DFT results

- dititanium nitride in Pmmn: PET-OMat-S (machine-learned potential) V/N 13 A^3/atom [lab value: Ti2N (I41/amd): volume 12.58 Å³/atom (diffraction)]
- silver mercury gallium telluride (AgHg2GaTe4) in I-42m: PBEsol+D3(BJ) V/N 32 A^3/atom
- titanium tantalum silicide (TiTa3Si2) in Fmm2, (001) in-plane biaxial strain of +0.5%: r2SCAN meta-GGA V/N 16 A^3/atom
- V-Ga compound VGa3 in I4/mmm: r²SCAN+D3(BJ)-ATM V/N 14 A^3/atom